Computed values

Co3Ni12Pt in P4/mmm was studied in DFT (r2SCAN), where its hull distance equals 22 meV atom⁻¹, its E$_{coh}$ equals 4.74 eV/atom, its Fermi-level density of states equals 1.09 per eV per atom, its unrenormalised electronic heat capacity coefficient equals 41.0 mJ/(mol K²), its crystal density equals 10.19 g/cc and its formation energy per atom including spin-orbit coupling equals -0.010 eV/atom.

Within PBEsol+DMFT, TiMoCo$_{3}$Pt$_{3}$ in P$\bar{4}$m2 (-2.25% biaxial strain in (001), no Poisson relaxation) is found to have a Sommerfeld coefficient γ of 47.024 mJ/(mol K²).

Heusler VFe$_{2}$Si (external pressure of 7.5 GPa) was studied in PBEsol+DMFT, where its Sommerfeld coefficient γ equals 20.612 mJ/(mol K²).

Within r2SCAN+rVV10, In4Bi in C2/m is found to have an E$_{coh}$ of 2.60 eV/atom, a Fermi-level density of states of 0.42 per eV per atom, an unrenormalised electronic heat capacity coefficient of 4.90 mJ/(mol K²), a crystal density of 8.05 g/cc and a formation energy per atom including spin-orbit coupling of 0.022 eV/atom.

ScHf$_{2}$Al$_{9}$ in P4/mmm was studied in DFT (r2SCAN), where its hull distance equals 14 meV atom⁻¹, its E$_{coh}$ equals 4.53 eV/atom, its Fermi-level density of states equals 0.33 per eV per atom, its unrenormalised electronic heat capacity coefficient equals 9.2 mJ/(mol K²), its crystal density equals 5.30 g/cc and its formation energy per atom including spin-orbit coupling equals -0.438 eV/atom.

Within DFT (r2SCAN), SrCuSn in Imm2 is found to have a hull distance of 81 meV atom⁻¹, an E$_{coh}$ of 3.43 eV/atom, a Fermi-level density of states of 0.39 per eV per atom, an unrenormalised electronic heat capacity coefficient of 2.73 mJ/(mol K²), a crystal density of 6.03 g/cc and a formation energy per atom including spin-orbit coupling of -0.449 eV/atom.

Within DFT (r2SCAN), YScCo2Ga in Imm2 is found to have a hull distance of 137 meV atom⁻¹, an E$_{coh}$ of 4.42 eV/atom, a Fermi-level density of states of 0.71 per eV per atom, an unrenormalised electronic heat capacity coefficient of 8.40 mJ/(mol K²) and a crystal density of 6.23 g/cc.

Within r2SCAN, harmonic, at constant volume, TiMoSi$_{4}$ in F222 is found to have a r2SCAN harmonic phonon heat capacity at 298 K of 126.6 J/(mol K).

Ni$_{2}$Pt$_{3}$ in Cmmm (double counting: fixed, bands: pbesol, kelvin: 600) was studied in PBEsol+DMFT at 600 K with a fixed double counting, where its smaller of the magnetic-ion shares of the valence and conduction band edge states in DMFT, taken as 0 when no gap exists or a wide band sets it equals 0.00 % and its electronic heat capacity coefficient by DMFT equals 34.0 mJ/(mol K²).

Within DFT (r2SCAN), HfAu6Zn5 in P2/m is found to have a hull distance of 44 meV atom⁻¹, an E$_{coh}$ of 3.13 eV/atom, a Fermi-level density of states of 0.26 per eV per atom, an unrenormalised electronic heat capacity coefficient of 7.4 mJ/(mol K²), a crystal density of 14.27 g/cc and a formation energy per atom including spin-orbit coupling of -0.282 eV/atom.

Within DFT (r2SCAN), TaMnPt$_{6}$ in P4/mmm is found to have a hull distance of 0.0 meV atom⁻¹, an E$_{coh}$ of 6.35 eV/atom, a Fermi-level density of states of 0.46 per eV per atom, an unrenormalised electronic heat capacity coefficient of 8.72 mJ/(mol K²), a crystal density of 19.06 g/cc and a formation energy per atom including spin-orbit coupling of -0.672 eV/atom.

Within DFT (r2SCAN), Ba4GeSb in Pnma is found to have a hull distance of 40 meV atom⁻¹, an E$_{coh}$ of 3.27 eV/atom, a Fermi-level density of states of 0.13 per eV per atom, an unrenormalised electronic heat capacity coefficient of 1.80 mJ/(mol K²), a crystal density of 4.99 g/cc and a formation energy per atom including spin-orbit coupling of -0.843 eV/atom.

Within Eliashberg theory (on r2SCAN's linear response, with PBEsol's spin-orbit correction), PdTe$_{2}$ in Pa$\bar{3}$ (spin-orbit: if heavy) is found to have an isotropic Eliashberg T$_{c}$ (r2SCAN, SOC-corrected where applicable) of 4.8 K, an anisotropic Eliashberg T$_{c}$ (r2SCAN, with any spin-orbit correction) of 5.6 K, an EPC constant λ of 0.83, an ω$_{log}$ of 10.4 meV, a γ (r2SCAN, with SOC correction if any) of 7.44 mJ/(mol K²) and a clean-limit λ$_{L}$ (r2SCAN, SOC-corrected where applicable) of 98 nm. When PdTe2 (P-3m1) is measured, the electron–phonon coupling constant is 0.572 (by McMillan's formula, McMillan equation). When PdTe2 (P-3m1) is measured, the Sommerfeld coefficient is 6 mJ/(mol K²) (from 0.4 to 3 K, from the normal state's heat capacity, on a single crystal).

Ta$_{0.68}$Hf$_{0.32}$O$_{2.34}$ glass was studied in r2SCAN+rVV10 (remark: a learned potential made the glass), where its vibrational entropy at 300 K equals 2.48 k_B per atom and its vibrational zero-point energy equals 70.7 meV atom⁻¹.

Ba$_{3}$Rh$_{2}$In$_{3}$ in Cmcm was studied in DFT (r2SCAN), where its hull distance equals 25 meV atom⁻¹, its E$_{coh}$ equals 3.52 eV/atom, its Fermi-level density of states equals 0.69 per eV per atom, its unrenormalised electronic heat capacity coefficient equals 13.04 mJ/(mol K²) and its crystal density equals 6.58 g/cc.

Within PBEsol+DMFT, NbFeIrNi in P2/m is found to have a Sommerfeld coefficient γ of 24.752 mJ/(mol K²).

Within DFT (r2SCAN), MgIr2Sn2 in P-3m1 is found to have a hull distance of 24 meV atom⁻¹, an E$_{coh}$ of 4.84 eV/atom, a Fermi-level density of states of 0.37 per eV per atom, an unrenormalised electronic heat capacity coefficient of 4.35 mJ/(mol K²), a crystal density of 11.42 g/cc and a formation energy per atom including spin-orbit coupling of -0.320 eV/atom.

Within PBEsol+DMFT, Nb$_{2}$MoIr in Fm$\bar{3}$m is found to have a Sommerfeld coefficient γ of 8.788 mJ/(mol K²).

Within DFT (r2SCAN), MgCdSi$_{2}$P$_{4}$ in I$\bar{4}$ is found to have a mean linear thermal expansivity at 300 K of 4.040 ×10⁻⁶ K⁻¹, a Grüneisen constant γ at 300 K of 0.598, a molar heat capacity at constant pressure and 300 K of 167.92 J/(mol K) and an entropy (298.15 K) of 191.68 J/(mol K).

Ag$_{6}$CrF$_{12}$ in R$\bar{3}$ was studied in DFT (r2SCAN), where its phonon entropy S$_{ph}$(50 K) equals 95 J/(mol K), its phonon entropy S$_{ph}$(100 K) equals 239 J/(mol K), its phonon entropy S$_{ph}$(200 K) equals 471 J/(mol K), its phonon entropy S$_{ph}$(298 K) equals 635 J/(mol K), its phonon entropy S$_{ph}$(600 K) equals 948 J/(mol K) and its phonon entropy S$_{ph}$(1000 K) equals 1186 J/(mol K).

Within DFT (r2SCAN), CoNi$_{5}$Ga$_{6}$ in Immm is found to have a hull distance of 47 meV atom⁻¹, an E$_{coh}$ of 4.08 eV/atom, a Fermi-level density of states of 0.37 per eV per atom, an unrenormalised electronic heat capacity coefficient of 10.4 mJ/(mol K²) and a crystal density of 8.94 g/cc.

stoichiometric Pd$_{8}$Sb$_{3}$ was studied in DFT (r2SCAN), where its volumetric change from elements to compound equals -14.1 %, its ΔH$_{f}$ equals -488 kJ/mol, its energy relative to competing phases equals -7.7 kJ/mol, its E-modulus equals 98.0 GPa, its incompressibility equals 146 GPa and its modulus of elasticity in shear equals 35 GPa.

Ta$_{2}$Zn$_{3}$Ge in P6$_{3}$/mmc was studied in DFT (r2SCAN), where its hull distance equals 60 meV atom⁻¹, its E$_{coh}$ equals 4.19 eV/atom, its Fermi-level density of states equals 0.25 per eV per atom, its unrenormalised electronic heat capacity coefficient equals 3.48 mJ/(mol K²), its crystal density equals 11.89 g/cc and its formation energy per atom including spin-orbit coupling equals -0.156 eV/atom.

Within DFT (r2SCAN), YRhZnSi2 in I-4m2 is found to have a hull distance of 13 meV atom⁻¹, an E$_{coh}$ of 4.90 eV/atom, a Fermi-level density of states of 0.35 per eV per atom, an unrenormalised electronic heat capacity coefficient of 4.20 mJ/(mol K²) and a crystal density of 6.35 g/cc.